Calculated properties

[r²SCAN+rVV10] Fe₂SeS (space group P4mm): vibrational entropy (50 K) = 13.6 J/(mol K), vibrational entropy (100 K) = 39.6 J/(mol K), vibrational entropy (200 K) = 87.6 J/(mol K), vibrational entropy (298 K) = 122.4 J/(mol K), vibrational entropy (600 K) = 188.8 J/(mol K), vibrational entropy (1000 K) = 239.2 J/(mol K)
[r2SCAN] LuRhO₃ (space group Pnma): vibrational entropy (50 K) = 9.5 J/(mol K), vibrational entropy (100 K) = 29.5 J/(mol K), vibrational entropy (200 K) = 70.0 J/(mol K), vibrational entropy (298 K) = 104.5 J/(mol K), vibrational entropy (600 K) = 180.0 J/(mol K), vibrational entropy (1000 K) = 241.0 J/(mol K)
[r²SCAN+rVV10] Hg₃BeTe₄ (space group P4̄3m): volume at 300 K = 31.43 Å³/atom, density at 300 K = 7.40 g/cm³, static bulk modulus = 47 GPa, bulk modulus at 0 K = 46 GPa, bulk modulus at 300 K = 46 GPa, heat capacity at constant pressure at 300 K = 191.2 J/(mol K)
[r2SCAN] Pd6Al2B (space group Fm-3m): energy above hull = 68 meV/atom, cohesive energy = 4.80 eV/atom, states at Fermi level = 0.38 per eV per atom, unenhanced Sommerfeld coefficient = 8.01 mJ/(mol K²), density = 9.26 g/cm³
[PBEsol+DMFT] VNi₂ (space group Cmcm): electronic heat capacity coefficient γ = 15.525 mJ/(mol K²)
[r2SCAN] La₃Zn₁₁ (space group Immm): energy above hull = 24 meV/atom, cohesive energy = 2.35 eV/atom, states at Fermi level = 0.49 per eV per atom, unenhanced Sommerfeld coefficient = 16.1 mJ/(mol K²), density = 6.99 g/cm³
[r²SCAN, harmonic, at constant volume] CaScO(BO₃) (space group Pnma): harmonic heat capacity at 298 K by r2SCAN = 119.0 J/(mol K)
[r2SCAN] Pd₃Au₄Al₄ (space group Immm): energy above hull = 68 meV/atom, cohesive energy = 4.20 eV/atom, states at Fermi level = 0.25 per eV per atom, unenhanced Sommerfeld coefficient = 6.6 mJ/(mol K²), density = 11.55 g/cm³, formation energy with spin-orbit coupling = -0.540 eV/atom
[r2SCAN] iridium(III) sulfide (Ir2S3) (space group Pbcn): isochoric heat capacity (50 K) = 17.0 J/(mol K), isochoric heat capacity (100 K) = 47.0 J/(mol K), isochoric heat capacity (200 K) = 88.5 J/(mol K), isochoric heat capacity (298 K) = 105.5 J/(mol K), isochoric heat capacity (600 K) = 119.5 J/(mol K), isochoric heat capacity (1000 K) = 123.0 J/(mol K) [experiment: heat capacity = 26.122 cal/(mol K) (298 K)]
[r²SCAN+rVV10] amorphous Si₀.₇₇Sr₀.₂₃O₁.₇₇ (remark: a learned potential made the glass; the cells have voids): vibrational entropy at 300 K = 2.00 k_B per atom, zero-point energy = 94.7 meV/atom
[PBEsol+DMFT] Ta₃MoN₂ (space group P3m1): electronic heat capacity coefficient γ = 7.782 mJ/(mol K²)
[r2SCAN] CoNiCuGe2 (space group Pmma): energy above hull = 24 meV/atom, cohesive energy = 4.33 eV/atom, states at Fermi level = 0.41 per eV per atom, unenhanced Sommerfeld coefficient = 4.90 mJ/(mol K²), density = 8.52 g/cm³
[r2SCAN] TiAu₆Al₂ (space group Fmmm): energy above hull = 8 meV/atom, cohesive energy = 3.99 eV/atom, states at Fermi level = 0.24 per eV per atom, unenhanced Sommerfeld coefficient = 5.04 mJ/(mol K²), density = 14.33 g/cm³, formation energy with spin-orbit coupling = -0.412 eV/atom
[r2SCAN] L21 Ni₂TiSn: energy above hull = 55 meV/atom, cohesive energy = 4.74 eV/atom, states at Fermi level = 0.58 per eV per atom, unenhanced Sommerfeld coefficient = 5.48 mJ/(mol K²), density = 8.45 g/cm³, formation energy with spin-orbit coupling = -0.427 eV/atom [experiment: Sommerfeld coefficient = 6.88 mJ/(mol K²) (Heusler), density = 8.35 g/cm³ (AlCu2Mn type, powder, X-ray density), formation enthalpy = -187 kJ/mol, or -0.485 eV/atom (298 K, direct reaction calorimetry)]
[PBEsol+DMFT] TaRh₂B₄ (space group Immm): electronic heat capacity coefficient γ = 3.997 mJ/(mol K²)
[PBEsol+DMFT] WCo₄Pt (space group F4̄3m): electronic heat capacity coefficient γ = 54.540 mJ/(mol K²)
[r2SCAN] YRh₄Ge₂ (space group Pnma): energy above hull = 0.0 meV/atom, cohesive energy = 5.60 eV/atom, states at Fermi level = 0.37 per eV per atom, unenhanced Sommerfeld coefficient = 6.16 mJ/(mol K²), density = 9.86 g/cm³
[PBEsol+DMFT] ZrVB4 (space group Immm): electronic heat capacity coefficient γ = 6.738 mJ/(mol K²)
[r2SCAN] Y2PdAg (space group Fm-3m): energy above hull = 31 meV/atom, cohesive energy = 4.39 eV/atom, states at Fermi level = 0.70 per eV per atom, unenhanced Sommerfeld coefficient = 6.56 mJ/(mol K²), density = 7.22 g/cm³
[r2SCAN] NbPd₆Au (space group P4/mmm): energy above hull = 0.0 meV/atom, cohesive energy = 4.64 eV/atom, states at Fermi level = 0.49 per eV per atom, unenhanced Sommerfeld coefficient = 9.20 mJ/(mol K²), density = 12.49 g/cm³, formation energy with spin-orbit coupling = -0.330 eV/atom
[PBEsol+DMFT] BaLaNiO4 (space group I4mm): electronic heat capacity coefficient γ = 7.658 mJ/(mol K²)
[r2SCAN] Ca₂Pt₃Al₉ (space group Cmcm): energy above hull = 0.0 meV/atom, cohesive energy = 4.69 eV/atom, states at Fermi level = 0.15 per eV per atom, unenhanced Sommerfeld coefficient = 5.0 mJ/(mol K²), density = 6.36 g/cm³, formation energy with spin-orbit coupling = -0.865 eV/atom
[r2SCAN] Pt₃Ge (space group C2/m): energy above hull = 3 meV/atom, cohesive energy = 5.55 eV/atom, states at Fermi level = 0.18 per eV per atom, unenhanced Sommerfeld coefficient = 1.68 mJ/(mol K²), density = 17.77 g/cm³, formation energy with spin-orbit coupling = -0.282 eV/atom
[r2SCAN] Y₂Pd₄GeSi₃ (space group P4̄m2): energy above hull = 59 meV/atom, cohesive energy = 5.14 eV/atom, states at Fermi level = 0.44 per eV per atom, unenhanced Sommerfeld coefficient = 10.4 mJ/(mol K²), density = 7.25 g/cm³